Calculated properties

Calculations on cubic TiMnFe4 (space group F-43m) with DFT (r2SCAN) (remark: doubtful) yield a density of electronic states g(E) within roughly 0.2 eV on either side of the Fermi level of 0.527 states/eV per atom, a spin polarization around the Fermi energy of 27.41 % and a maximum spin magnetic moment on a single atom of 3.631 Bohr magnetons. With hybrid DFT (HSE06), we obtain for tetragonal ZrNiGe (space group P4/nmm) a density of electronic states g(E) within roughly 0.2 eV on either side of the Fermi level of 0.327 states/eV per atom. With OFR2, we obtain for trigonal HfTaSnS6 (space group P3m1) a density of electronic states g(E) within roughly 0.2 eV on either side of the Fermi level of 0.263 states/eV per atom. Calculations on MgHfPd2 (space group P4/mmm) with DFT (PBEsol) yield a density of electronic states g(E) within roughly 0.2 eV on either side of the Fermi level of 0.564 states/eV per atom, an average Fermi velocity of 5.874 10⁵ m/s, an arithmetic mean of the Voigt and Reuss shear moduli of 37.75 GPa, an E_Hill of 101.1 GPa, an elastic stiffness constant C11 of 133.7 GPa and an elastic stiffness constant C12 of 99.25 GPa. Calculations on tetragonal LaFeIrGa2 (space group I-4m2) (lattice parameters set to LaFeIrSi2 values) with vdW-DF-cx yield a density of electronic states g(E) within roughly 0.2 eV on either side of the Fermi level of 0.969 states/eV per atom, a spin polarization around the Fermi energy of -49.35 % and a maximum spin magnetic moment on a single atom of 1.750 Bohr magnetons. Calculations on tetragonal TaMoCo5Rh (space group P4/mmm) with MGGAC (remark: doubtful: a missing or small moment may come from starting with too little spin, or none) yield a density of electronic states g(E) within roughly 0.2 eV on either side of the Fermi level of 0.801 states/eV per atom. With DFT (r2SCAN), we obtain for rhombohedral NiCd6 (space group R-3m) (lattice parameters set to NiAg6 values) a density of electronic states g(E) within roughly 0.2 eV on either side of the Fermi level of 0.208 states/eV per atom. With r2SCAN+rVV10, we obtain for cubic NbSi (space group Pm-3m) a density of electronic states g(E) within roughly 0.2 eV on either side of the Fermi level of 0.757 states/eV per atom and an average Fermi velocity of 4.923 10⁵ m/s. Calculations on cubic MgRuIrGa (space group F-43m) (lattice parameters set to MgRuIrSn values) with DFT-LDA yield a density of electronic states g(E) within roughly 0.2 eV on either side of the Fermi level of 0.953 states/eV per atom and an average Fermi velocity of 4.567 10⁵ m/s. With HISS, we obtain for W2V2CN3 (space group Pm) (on the lattice of Nb2V2CN3) a density of electronic states g(E) within roughly 0.2 eV on either side of the Fermi level of 0.271 states/eV per atom. With DFT (PBEsol), we obtain for PbSiAs2 (space group P3m1) a density of electronic states g(E) within roughly 0.2 eV on either side of the Fermi level of 0.348 states/eV per atom and an average Fermi velocity of 6.607 10⁵ m/s. With rVV10, we obtain for a 2D slab of monoclinic HfTaS2Se2 (space group C2/m) (thickness 1 layer) a density of electronic states g(E) within roughly 0.2 eV on either side of the Fermi level of 0.417 states/eV per atom. Calculations on the (110) facet of tetragonal Zr3Te (space group P4/mmm) (5.2 Å thick film) with DFT (PBEsol) yield a density of electronic states g(E) within roughly 0.2 eV on either side of the Fermi level of 1.530 states/eV per atom. With DFT (PBEsol), we obtain for the (10-10) facet of hexagonal Ag2V3S6Te (space group P-62m) (14.1 Å thick film) a density of electronic states g(E) within roughly 0.2 eV on either side of the Fermi level of 0.334 states/eV per atom. With MS2, we obtain for PtSeTe (space group P3m1) a density of electronic states g(E) within roughly 0.2 eV on either side of the Fermi level of 0.318 states/eV per atom and an average Fermi velocity of 4.760 10⁵ m/s. Calculations on PdIn2SnBi (space group P3m1) with revTPSS yield a density of electronic states g(E) within roughly 0.2 eV on either side of the Fermi level of 0.457 states/eV per atom. With mBEEF, we obtain for cubic TiAgZn2 (space group Fm-3m) a density of electronic states g(E) within roughly 0.2 eV on either side of the Fermi level of 0.595 states/eV per atom and an average Fermi velocity of 3.513 10⁵ m/s. With SCAN, we obtain for hexagonal LuAlSn (space group P-6m2) a density of electronic states g(E) within roughly 0.2 eV on either side of the Fermi level of 0.543 states/eV per atom. With hybrid DFT (HSE06), we obtain for the (100) facet of orthorhombic FePtCu (space group Imm2) (6.7 Å thick film) a density of electronic states g(E) within roughly 0.2 eV on either side of the Fermi level of 0.267 states/eV per atom, a spin polarization around the Fermi energy of -12.33 % and a maximum spin magnetic moment on a single atom of 3.512 Bohr magnetons. With BLYP, we obtain for orthorhombic SrAgZnAl2 (space group Imm2) a density of electronic states g(E) within roughly 0.2 eV on either side of the Fermi level of 0.508 states/eV per atom. With revTPSS, we obtain for HfMoP (space group P-62m) (on the lattice of HfTiP) a density of electronic states g(E) within roughly 0.2 eV on either side of the Fermi level of 0.438 states/eV per atom. With hybrid DFT (HSE06), we obtain for the (101) facet of tetragonal Zr2Sn (space group I4/mcm) (8.7 Å thick film) a density of electronic states g(E) within roughly 0.2 eV on either side of the Fermi level of 0.537 states/eV per atom. Calculations on CaAu5Ga2 (space group Immm) (on the lattice of CaAu5Si2) with OFR2 yield a density of electronic states g(E) within roughly 0.2 eV on either side of the Fermi level of 0.423 states/eV per atom. Calculations on TiAl3-type Pd3In (space group I4/mmm) (2.5 GPa) with AM05 yield a density of electronic states g(E) within roughly 0.2 eV on either side of the Fermi level of 0.429 states/eV per atom and an average Fermi velocity of 6.131 10⁵ m/s. With BLYP, we obtain for tetragonal Hf5Te4 (space group I4/m) a density of electronic states g(E) within roughly 0.2 eV on either side of the Fermi level of 0.562 states/eV per atom. With HISS, we obtain for monoclinic IrCuAl4 (space group C2/m) a density of electronic states g(E) within roughly 0.2 eV on either side of the Fermi level of 0.189 states/eV per atom. Calculations on trigonal EuLaPd2Sb2 (space group P-3m1) with DFT (r2SCAN) yield a density of electronic states g(E) within roughly 0.2 eV on either side of the Fermi level of 1.417 states/eV per atom, a spin polarization around the Fermi energy of 82.68 %, an arithmetic mean of the Voigt and Reuss shear moduli of 28.60 GPa, an E_Hill of 75.90 GPa, an elastic stiffness constant C11 of 142.3 GPa and an elastic stiffness constant C12 of 98.15 GPa. Calculations on rhombohedral PrAlO3 (praseodymium orthoaluminate) (space group R-3c) with PBEsol+SOC yield a density of electronic states g(E) within roughly 0.2 eV on either side of the Fermi level of 1.569 states/eV per atom, a maximum spin magnetic moment on a single atom of 1.851 Bohr magnetons and a largest orbital moment magnitude on any atom of 1.698 Bohr magnetons. Calculations on the (110) surface of Nb5In (space group P4/mmm) (9.6 Å film) with HISS yield a density of electronic states g(E) within roughly 0.2 eV on either side of the Fermi level of 0.817 states/eV per atom. Calculations on monoclinic PdAu6In2 (space group C2/m) with DFT (r2SCAN) yield a density of electronic states g(E) within roughly 0.2 eV on either side of the Fermi level of 0.277 states/eV per atom. With DFT (r2SCAN), we obtain for orthorhombic GeSn6C (space group Amm2) a density of electronic states g(E) within roughly 0.2 eV on either side of the Fermi level of 0.249 states/eV per atom. Calculations on L21 Co2FeAl (uniaxial [111] strain of +1.5%, laterally clamped) with optB88-vdW yield a density of electronic states g(E) within roughly 0.2 eV on either side of the Fermi level of 0.280 states/eV per atom, an average Fermi velocity of 6.019 10⁵ m/s, a spin polarization around the Fermi energy of 53.87 %, a maximum spin magnetic moment on a single atom of 2.709 Bohr magnetons, a ΔE vs. the undeformed cell of 2.706 meV atom⁻¹ and a σ_uniaxial (tensile > 0) of 5.109 GPa. In the lab, CoFe0.5Al0.5 (Pm-3m) shows an ordered moment of 2.68 μB (film, 10 nm, for Fe, 300 K, XMCD sum rules).